Compound  Space group  Method  Remark  Result  experiment
tetragonal HgCoCl$_4$  P$\bar{4}$2c  HSE06  -  highest Co on-site moment magnitude within atom-centered spheres 2.60 Bohr magnetons  -
monoclinic Ce$_2$PmHoN$_4$  P2/m  HSE06  4f moments left out  highest Ce on-site moment magnitude within atom-centered spheres 0.89 Bohr magnetons  -
tetragonal HfTaVO$_6$  P4$_2$nm  HSE06  -  highest V on-site moment magnitude within atom-centered spheres 1.56 Bohr magnetons  -
trigonal KFePdF$_6$  P312  HSE06  -  highest Fe on-site moment magnitude within atom-centered spheres 4.13 Bohr magnetons; highest Pd on-site moment magnitude within atom-centered spheres 1.47 Bohr magnetons  -
CuSO4  P-1  HSE06  -  highest Cu on-site moment magnitude within atom-centered spheres 0.79 Bohr magnetons  CuSO4 (Pnma): ordered moment = 1 μB (powder, for Cu, neutron diffraction)
cubic CoF$_2$  Pa$\bar{3}$  HSE06  -  highest Co on-site moment magnitude within atom-centered spheres 2.67 Bohr magnetons  CoF2 (P42/mnm): ordered moment = 2.57 μB (for Co, at a low temperature)
Be2MnBr6  Ibam  HSE06  -  highest Mn on-site moment magnitude within atom-centered spheres 4.45 Bohr magnetons  -
trigonal Rb$_3$KOs$_2$O$_8$  P$\bar{3}$m1  HSE06  -  highest Os on-site moment magnitude within atom-centered spheres 0.70 Bohr magnetons; highest O on-site moment magnitude within atom-centered spheres 0.17 Bohr magnetons  -
RbK2PtO4  I-4m2  HSE06  -  highest Pt on-site moment magnitude within atom-centered spheres 0.90 Bohr magnetons; highest O on-site moment magnitude within atom-centered spheres 0.40 Bohr magnetons  -
trigonal Sr$_3$Mn$_2$NbO$_9$  P$\bar{3}$m1  HSE06  -  highest Mn on-site moment magnitude within atom-centered spheres 3.01 Bohr magnetons; highest O on-site moment magnitude within atom-centered spheres 0.12 Bohr magnetons  -
Cu2NbV3(PO4)6  P1  HSE06  -  highest V on-site moment magnitude within atom-centered spheres 1.52 Bohr magnetons; highest Cu on-site moment magnitude within atom-centered spheres 0.72 Bohr magnetons  -
Bi2CoSnO6  P21/c  HSE06  -  highest Co on-site moment magnitude within atom-centered spheres 2.64 Bohr magnetons  -
triclinic C$_{12}$H$_{10}$CuN$_{12}$  P$\bar{1}$  HSE06  -  highest Cu on-site moment magnitude within atom-centered spheres 0.74 Bohr magnetons  -
monoclinic YMnF$_7$  P2$_1$/c  HSE06  -  highest Mn on-site moment magnitude within atom-centered spheres 2.51 Bohr magnetons  -
Sr9Co2Mn5O21  C2/c  HSE06  -  highest Co on-site moment magnitude within atom-centered spheres 2.61 Bohr magnetons; highest Mn on-site moment magnitude within atom-centered spheres 2.57 Bohr magnetons  -
tetragonal Mg$_6$ZnMnO$_8$  P4/mmm  HSE06  -  highest Mn on-site moment magnitude within atom-centered spheres 4.16 Bohr magnetons  -
Ba3Cr2PuO9  P-3m1  HSE06  -  highest Cr on-site moment magnitude within atom-centered spheres 2.41 Bohr magnetons  -
Ag2GeF8  C2/m  HSE06  -  highest Ag on-site moment magnitude within atom-centered spheres 0.60 Bohr magnetons; highest F on-site moment magnitude within atom-centered spheres 0.16 Bohr magnetons  -
monoclinic C$_6$H$_{12}$CaMnO$_{12}$  C2/c  HSE06  -  highest Mn on-site moment magnitude within atom-centered spheres 4.27 Bohr magnetons  -
triclinic K$_2$MoCl$_4$F$_2$  P$\bar{1}$  HSE06  -  highest Mo on-site moment magnitude within atom-centered spheres 1.04 Bohr magnetons  -
rhombohedral K$_3$Cr$_3$TiO$_8$  R$\bar{3}$m  HSE06  -  highest Cr on-site moment magnitude within atom-centered spheres 2.48 Bohr magnetons  -
orthorhombic V$_5$O$_4$(BO$_3$)$_2$  P2$_1$2$_1$2  HSE06  -  highest V on-site moment magnitude within atom-centered spheres 2.17 Bohr magnetons  -
CrUO4  Pbcn  HSE06  -  highest Cr on-site moment magnitude within atom-centered spheres 2.43 Bohr magnetons; highest U on-site moment magnitude within atom-centered spheres 0.94 Bohr magnetons  ordered moment = 2.4 μB (for Cr)
rhombohedral Rb$_6$NbI$_{12}$  R$\bar{3}$  HSE06  -  highest I on-site moment magnitude within atom-centered spheres 0.14 Bohr magnetons  -